DFT results

DFT (r2SCAN) gives monoclinic CaCuTeO5 (space group C2/c) a m_e* of 5.80 mₑ.
hybrid DFT (HSE06) predicts that the point defect Cl_O in brannerite-type magnesium metavanadate (space group C2/m) (Wyckoff 4i, at 0.35 0 0.89 in direct coordinates) has a (+/0) defect level above the top of the valence band of 2.33 eV and a (+/0) defect level below the bottom of the conduction band of 1.83 eV.
HSE06 + SOC gives n-type carriers in hexagonal KSnAs (space group P63mc) a peak relaxation-time-normalized power factor at 300 K of 15 ×10¹⁰ W/(m K² s), a peak relaxation-time-normalized power factor at 600 K of 47 ×10¹⁰ W/(m K² s) and a peak relaxation-time-normalized power factor at 900 K of 84 ×10¹⁰ W/(m K² s).
DFT (r2SCAN) predicts that hexagonal Sc2Fe3Al (space group P63/mmc) has an average Bader charge of Sc of 1.43 e, an average Bader charge of Fe of -1.06 e and an average Bader charge of Al of 0.32 e.
r2SCAN with HSE06's shift predicts that a-Nb0.88Ti0.12O2.44 (remark: a learned potential made the glass) has a theoretical Tauc gap of 4.107 eV.
DFT (r2SCAN) predicts that rhombohedral Sc3Pd4Ag (space group R-3m) has a real relative permittivity (n² − k²) at 633 nm of -2.1 and an imaginary permittivity ε″ at 633 nm of 7.0.
DFT (r2SCAN) predicts that Li10PbSi2O10 (space group C2/m) has a phonon contribution to the Helmholtz free energy (T = 50 K) of 80 meV per atom, a phonon contribution to the Helmholtz free energy (T = 100 K) of 79 meV per atom, a phonon contribution to the Helmholtz free energy (T = 200 K) of 73 meV per atom, a phonon contribution to the Helmholtz free energy (T = 298 K) of 60 meV per atom, a phonon contribution to the Helmholtz free energy (T = 600 K) of -13 meV per atom and a phonon contribution to the Helmholtz free energy (T = 1000 K) of -162 meV per atom.
r2SCAN+rVV10 gives the neutral point defect V_Mg in cubic ordered Mg0.75Zn0.25Te (space group P-43m) (Mg-rich limit) a ΔM_tot of 0.0 μ_B.
r2SCAN+U gives triclinic SrCaCo(PO4)2 (space group P-1) a Ca quadrupolar coupling magnitude of 2.36 MHz, a position of the highest-frequency peak in the calcium NQR spectrum of 0.474 MHz, a main component V_zz of the EFG tensor at Co of -6.84 ×10²¹ V/m², a cobalt electric field gradient (EFG) asymmetry parameter of 0.28, a Co quadrupolar coupling magnitude of 69.4 MHz and a position of the highest-frequency peak in the cobalt NQR spectrum of 14.8 MHz.
r2SCAN+rVV10 with HSE06 band edges predicts that the point defect H_i in monoclinic InSb2S4Cl (space group C2/m) (remark: further charges may be stable) has a (+/-) defect level above the top of the valence band of 1.54 eV and a (+/-) defect level below the bottom of the conduction band of 0.66 eV.
DFT (r2SCAN) gives orthorhombic Y5Sn4 (space group Pnma) a volumetric mass density of 5.97 g/cm3.
r2SCAN+rVV10 gives orthorhombic thorium tritelluride (space group Cmcm) an energy cost of exfoliation per unit area (ΔE_exf) of 15.6 meV Å⁻², an exfoliation energy of 54 meV per atom and an exfoliation energy for a more favorable stacking order of 18.1 meV Å⁻².
DFT (r2SCAN) predicts that a-Si0.76Na0.24O1.64 (remark: a learned potential made the glass) has a static dielectric constant of 5.125.
DFT-PBEsol predicts that TlCoCl3 (space group P63/mmc) (spins parallel) has a largest on-site spin moment of 2.400 μ_B, a N(E) within ~0.4 eV of E_F of 0.709 states/eV per atom and a spin polarization P close to the Fermi level of -68.11 %.
In the lab, Ba3GeS5 (Pnma) shows a volume of 27.49 Å³/atom (296 K, diffraction). r2SCAN+D3 predicts that orthorhombic Ba3GeS5 (space group Pnma) has a mean atomic volume of 27.4 Å3/atom.
r2SCAN+U predicts that triclinic MgMn5Ti(PO4)6 (space group P1) has a m_e* (5° from [11−1]) of 1.6 mₑ, a m_e* (17° from [101]) of 6.9 mₑ and a m_e* (22° from [1−10]) of 18 mₑ.
r2SCAN+rVV10 gives KCe2AgSe4 (space group Cmcm) a mean atomic volume of 28.8 Å3/atom.
DFT (r2SCAN) gives monoclinic La3CuO6 (space group P2/m) a static dielectric constant κ of 18.4.
DFT (r2SCAN) gives monoclinic Sc6Ge2SbTe3 (space group C2/m) a bare Drude plasma energy of 2.82 eV, a lowest principal unscreened plasma frequency of 2.53 eV, an energy of the lowest plasmon mode of 0.66 eV, an interband absorption onset energy of 0.61 eV, a width of the transparent region above the plasmon frequency of 0.00 eV and a solar absorptance of an opaque sample of 58 %.
DFT (r2SCAN) predicts that La3ZnIn2 (space group P4/mmm) (+1.5% biaxial strain in the (001) plane) has a min. optical phonon freq. at Γ (imag. as negative) of 58.58 1/cm.
HSE06 + SOC gives the Al0.625Ga0.375As/In0.25Ga0.75P heterojunction (substrate: GaAs(001)) a conduction band offset E_c(In0.25Ga0.75P) − E_c(Al0.625Ga0.375As) of -0.068 eV, a valence band offset E_v(Al0.625Ga0.375As) − E_v(In0.25Ga0.75P) of 0.032 eV, a theoretical energy gap of Al0.625Ga0.375As of 1.955 eV and a theoretical energy gap of In0.25Ga0.75P of 1.919 eV.
r2SCAN shifted to the HSE06 gap predicts that triclinic Cs2CdCr4O14·2H2O (space group P-1) has a refractive index at 589 nm in a direction 39° from the a axis of 1.88, a refractive index at 19° from [001] at a wavelength of 589 nm of 1.95 and a refractive index at 589 nm in a direction 27° from the b axis of 1.99.
PBE0 gives the Sc_Hf–V_O center in monoclinic hafnium dioxide (space group P21/c) (remark: at or just beyond a band edge in HSE06) a (2-/3-) defect level above the top of the valence band of 6.21 eV and a (2-/3-) defect level below the bottom of the conduction band of 0.24 eV.
DFT (r2SCAN) gives tetragonal PdCuAsO (space group P4/nmm) an elastic constant C11 of 159 GPa, an elastic constant C12 of 104 GPa, an elastic constant C13 of 43.7 GPa, an elastic constant C33 of 78.5 GPa, an elastic constant C44 of 6.9 GPa and an elastic constant C66 of 35.3 GPa.